DFT results

ZrTi2N (Cmmm) was studied in r²SCAN, where its resistivity at 300 K (a) equals 32 μΩ cm, its resistivity at 300 K (b) equals 18 μΩ cm and its resistivity at 300 K (c) equals 16 μΩ cm. Within r²SCAN+rVV10, Ag2HgSnTe2S2 (Fmm2) is found to have a reflectance (450 nm) of 28 %, a reflectance (550 nm) of 29 %, a reflectance (633 nm) of 31 % and a reflectance (650 nm) of 31 %. The (011) surface of InAgSbS$_4$ (Imma) (Ag termination above 4 S) was studied in r²SCAN, where its work function equals 5.84 eV. Within r²SCAN, NbMg$_2$Li$_3$O$_6$ (Fddd) is found to have a quadrupole coupling size (Nb) of 8.85 MHz and a highest NQR line (Nb) of 1.42 MHz. RhPbKO$_4$ (Imma) was studied in r²SCAN, where its volume equals 15.0 Å³/atom. La7Zr (Fm-3m) was studied in r²SCAN, where its net magnetic moment equals 0.00 μB/atom. ScNbCo2 (P4/mmm) was studied in r²SCAN, where its elastic constant (C11) equals 228 GPa, its elastic constant (C12) equals 104 GPa, its elastic constant (C13) equals 86.5 GPa, its elastic constant (C33) equals 241 GPa, its elastic constant (C44) equals 75.5 GPa and its elastic constant (C66) equals 74.8 GPa. SnGe$_5$ (P3m1) (external pressure of 4.5 GPa) was studied in r²SCAN (remark: without LO-TO splitting), where its highest zone-center phonon frequency equals 301 cm-1. otavite (cadmium carbonate) was studied in rVV10, where its volume equals 11.8 Å³/atom. Measurements on it find a volume of 11.39 Å³/atom (diffraction). MoScO$_4$Br (C2/m) was studied in r²SCAN, where its r2SCAN gap without the coupling equals 2.64 eV. boron nitride (Fmm2) ([100], [010] shear strain component = +1.5%) was studied in r²SCAN+rVV10 (remark: doubtful: the k-points may have missed a band edge, or a crossing of bands), where its calculated smallest direct gap equals 5.176 eV. As measured, BN (hexagonal (layered), P63/mmc) has a smallest direct gap of 6.42 eV (film, 300 K, photocurrent excitation spectroscopy). MoLaO$_3$ (Pnma) was studied in r²SCAN+U, where its volume equals 13.5 Å³/atom. Ni7Ga (P-6m2) was studied in r²SCAN, where its permittivity at 633 nm (ε1) equals -11 and its permittivity at 633 nm (ε2) equals 22. Pm on Hg's site in MgHg3Te4 (P-43m) (in the growth that favours it most) was studied in r²SCAN+rVV10 with HSE06 band edges, where its formation energy with Fermi level at valence band top (charge +1) equals 0.69 eV and its formation energy with Fermi level at valence band top (charge 0) equals 1.46 eV. Hf4PtZn (P4/mmm) was studied in PET-MAD-S 1.6 (machine-learned potential), where its elastic constant C44 equals 79.35 GPa, its Poisson's ratio (Hill average) equals 0.332, its longitudinal speed of sound in a polycrystal equals 3.601 km/s, its transverse speed of sound in a polycrystal equals 1.806 km/s and its elastic Debye temperature equals 224.5 K. Within MVS, W3V (Cmcm) (on the lattice of Nb3V) is found to have a density of states within about 0.2 eV of the Fermi level of 0.400 states/eV per atom. Within r²SCAN, Sr4Cu2Al3 (C2/m) is found to have a volume of 28.2 Å³/atom. Within r²SCAN, the (0001) surface of IrZnF$_6$ (R-3) (Zn termination above 3 F, from the bulk band edges) is found to have a surface electron affinity of 7.35 eV. Within r²SCAN, Al$_2$CoY (Cmcm) is found to have a resistivity at 300 K of a square wire 8 nm wide in r2SCAN of 34.3 μΩ cm. Mg$_{23}$La$_6$S (Fm-3m) was studied in r²SCAN, where its reflectance (450 nm) equals 57 %, its reflectance (550 nm) equals 69 %, its reflectance (633 nm) equals 72 % and its reflectance (650 nm) equals 72 %. LaZn2As2 (P-3m1) was studied in r²SCAN, where its calculated band gap equals 0.00 eV. Within r²SCAN, a random alloy of AgGa$_{0.733}$Rh$_{0.267}$O$_2$ (R-3m) is found to have a formation energy of -1.24 eV/atom. Within r²SCAN+rVV10, zinc-blende ZnPo is found to have a rms displacement along one axis at 0 K (Zn) of 0.052 Å and a rms displacement along one axis at 0 K (Po) of 0.037 Å. Within r²SCAN, AuPtFe$_2$ (Pmmm) is found to have a volume of 14.5 Å³/atom.